Formula, Space group, Functional, Result, measured
LaPuZn2As2O2, No. 99, r²SCAN shifted to the HSE06 gap, "long-wavelength refractive index 3.11; ion-clamped dielectric constant 9.66; n at 589 nm 3.36; zero-frequency electronic birefringence Δn(0) 0.249; refractive-index anisotropy at 589 nm 0.202; E_onset (direct absorption, α = 1/μm) 1.27 eV", -
Rb2Y4Cu4S9, C2/m, r²SCAN shifted to the HSE06 gap, "long-wavelength refractive index 2.46; ion-clamped dielectric constant 6.03; n at 589 nm 2.65; zero-frequency electronic birefringence Δn(0) 0.112; refractive-index anisotropy at 589 nm 0.163; E_onset (direct absorption, α = 1/μm) 2.94 eV", -
defect chalcopyrite CdGa2Te4, I-4, r²SCAN+rVV10 shifted to the HSE06 gap, "long-wavelength refractive index 2.93; ion-clamped dielectric constant 8.58; n at 589 nm 3.47; zero-frequency electronic birefringence Δn(0) 0.003; refractive-index anisotropy at 589 nm 0.014; E_onset (direct absorption, α = 1/μm) 2.07 eV", refractive index = 3 (spectroscopic ellipsometry)
C4H8ErNO8, P21, r²SCAN+rVV10 shifted to the HSE06 gap, long-wavelength refractive index 1.61; ion-clamped dielectric constant 2.60; n at 589 nm 1.63; zero-frequency electronic birefringence Δn(0) 0.049; refractive-index anisotropy at 589 nm 0.053; Abbe coefficient 57, -
C14H8Li2O4, P21/c, r²SCAN+rVV10 shifted to the HSE06 gap, long-wavelength refractive index 1.90; ion-clamped dielectric constant 3.60; n at 589 nm 2.00; zero-frequency electronic birefringence Δn(0) 0.539; refractive-index anisotropy at 589 nm 0.697; Abbe coefficient 11, -
Ca2ZnMoN4, No. 31, r²SCAN shifted to the HSE06 gap, long-wavelength refractive index 2.41; ion-clamped dielectric constant 5.79; n at 589 nm 2.54; zero-frequency electronic birefringence Δn(0) 0.108; refractive-index anisotropy at 589 nm 0.154; Abbe coefficient 13, -
ZrTeS4, No. 10, r²SCAN+rVV10 shifted to the HSE06 gap, "long-wavelength refractive index 3.45; ion-clamped dielectric constant 11.9; n at 589 nm 4.62; zero-frequency electronic birefringence Δn(0) 1.028; refractive-index anisotropy at 589 nm 2.027; E_onset (direct absorption, α = 1/μm) 1.65 eV", -
BaS3, No. 113, r²SCAN+rVV10 shifted to the HSE06 gap, "long-wavelength refractive index 2.39; ion-clamped dielectric constant 5.71; n at 589 nm 2.53; zero-frequency electronic birefringence Δn(0) 0.137; refractive-index anisotropy at 589 nm 0.181; E_onset (direct absorption, α = 1/μm) 2.61 eV", -
C6H8IN3O2, No. 2, r²SCAN+rVV10 shifted to the HSE06 gap, long-wavelength refractive index 1.83; ion-clamped dielectric constant 3.36; n at 589 nm 1.91; zero-frequency electronic birefringence Δn(0) 0.407; refractive-index anisotropy at 589 nm 0.513; Abbe coefficient 13, -
CsAsH, C2/m, r²SCAN+rVV10 shifted to the HSE06 gap, "long-wavelength refractive index 2.19; ion-clamped dielectric constant 4.81; n at 589 nm 2.39; zero-frequency electronic birefringence Δn(0) 0.265; refractive-index anisotropy at 589 nm 0.383; E_onset (direct absorption, α = 1/μm) 1.78 eV", -
KCu7S4, No. 1, r²SCAN shifted to the HSE06 gap, "long-wavelength refractive index 2.89; ion-clamped dielectric constant 8.38; n at 589 nm 3.26; zero-frequency electronic birefringence Δn(0) 0.176; refractive-index anisotropy at 589 nm 0.156; E_onset (direct absorption, α = 1/μm) 1.50 eV", -
C4H18Cl3GdN6O8, C2/c, r²SCAN+rVV10 shifted to the HSE06 gap, long-wavelength refractive index 1.61; ion-clamped dielectric constant 2.59; n at 589 nm 1.63; zero-frequency electronic birefringence Δn(0) 0.102; refractive-index anisotropy at 589 nm 0.109; Abbe coefficient 52, -
pavonite (AgBi3S5), -, r²SCAN shifted to the HSE06 gap+SOC, "long-wavelength refractive index 3.83; ion-clamped dielectric constant 14.7; n at 589 nm 4.49; zero-frequency electronic birefringence Δn(0) 0.338; refractive-index anisotropy at 589 nm 0.991; E_onset (direct absorption, α = 1/μm) 0.79 eV", -
KSrCeCl6, No. 163, r²SCAN+U shifted to the HSE06 gap, long-wavelength refractive index 1.54; ion-clamped dielectric constant 2.38; n at 589 nm 1.56; zero-frequency electronic birefringence Δn(0) 0.023; refractive-index anisotropy at 589 nm 0.024; Abbe coefficient 61, -
CaCoF4, No. 65, r²SCAN+U shifted to the HSE06 gap, long-wavelength refractive index 1.47; ion-clamped dielectric constant 2.17; n at 589 nm 1.48; zero-frequency electronic birefringence Δn(0) 0.028; refractive-index anisotropy at 589 nm 0.029; Abbe coefficient 81, -
Sm3Re2O9, P-1, r²SCAN shifted to the HSE06 gap, "long-wavelength refractive index 2.52; ion-clamped dielectric constant 6.36; n at 589 nm 2.57; zero-frequency electronic birefringence Δn(0) 0.252; refractive-index anisotropy at 589 nm 0.624; E_onset (direct absorption, α = 1/μm) 1.27 eV", -
LiMo3O4(PO4)3, P-1, r²SCAN+U shifted to the HSE06 gap, "long-wavelength refractive index 1.92; ion-clamped dielectric constant 3.67; n at 589 nm 1.98; zero-frequency electronic birefringence Δn(0) 0.164; refractive-index anisotropy at 589 nm 0.163; E_onset (direct absorption, α = 1/μm) 3.02 eV", -
CsLiPuCl4, No. 11, r²SCAN+rVV10 shifted to the HSE06 gap, "long-wavelength refractive index 2.13; ion-clamped dielectric constant 4.54; n at 589 nm 1.71; zero-frequency electronic birefringence Δn(0) 0.602; refractive-index anisotropy at 589 nm 0.663; E_onset (direct absorption, α = 1/μm) 1.31 eV", -
GaF2, No. 15, r²SCAN shifted to the HSE06 gap, long-wavelength refractive index 1.73; ion-clamped dielectric constant 2.98; n at 589 nm 1.77; zero-frequency electronic birefringence Δn(0) 0.047; refractive-index anisotropy at 589 nm 0.065; Abbe coefficient 23, -
Rb2HfCl4F2, No. 12, r²SCAN+rVV10 shifted to the HSE06 gap, long-wavelength refractive index 1.68; ion-clamped dielectric constant 2.82; n at 589 nm 1.70; zero-frequency electronic birefringence Δn(0) 0.091; refractive-index anisotropy at 589 nm 0.102; Abbe coefficient 44, -
AuGaS2, No. 166, r²SCAN shifted to the HSE06 gap, "long-wavelength refractive index 2.77; ion-clamped dielectric constant 7.69; n at 589 nm 3.03; zero-frequency electronic birefringence Δn(0) 0.303; refractive-index anisotropy at 589 nm 0.258; E_onset (direct absorption, α = 1/μm) 2.46 eV", -
C32H40Cl4N2Pd, No. 2, r²SCAN+rVV10 shifted to the HSE06 gap, long-wavelength refractive index 1.74; ion-clamped dielectric constant 3.04; n at 589 nm 1.78; zero-frequency electronic birefringence Δn(0) 0.135; refractive-index anisotropy at 589 nm 0.148; Abbe coefficient 29, -
RbK2Np3S8, No. 8, r²SCAN+rVV10 shifted to the HSE06 gap, "long-wavelength refractive index 2.37; ion-clamped dielectric constant 5.62; n at 589 nm 2.17; zero-frequency electronic birefringence Δn(0) 0.454; refractive-index anisotropy at 589 nm 0.359; E_onset (direct absorption, α = 1/μm) 1.44 eV", -
Cs2GeSe2S, No. 12, r²SCAN+rVV10 shifted to the HSE06 gap, long-wavelength refractive index 2.02; ion-clamped dielectric constant 4.08; n at 589 nm 2.10; zero-frequency electronic birefringence Δn(0) 0.166; refractive-index anisotropy at 589 nm 0.207; Abbe coefficient 16, -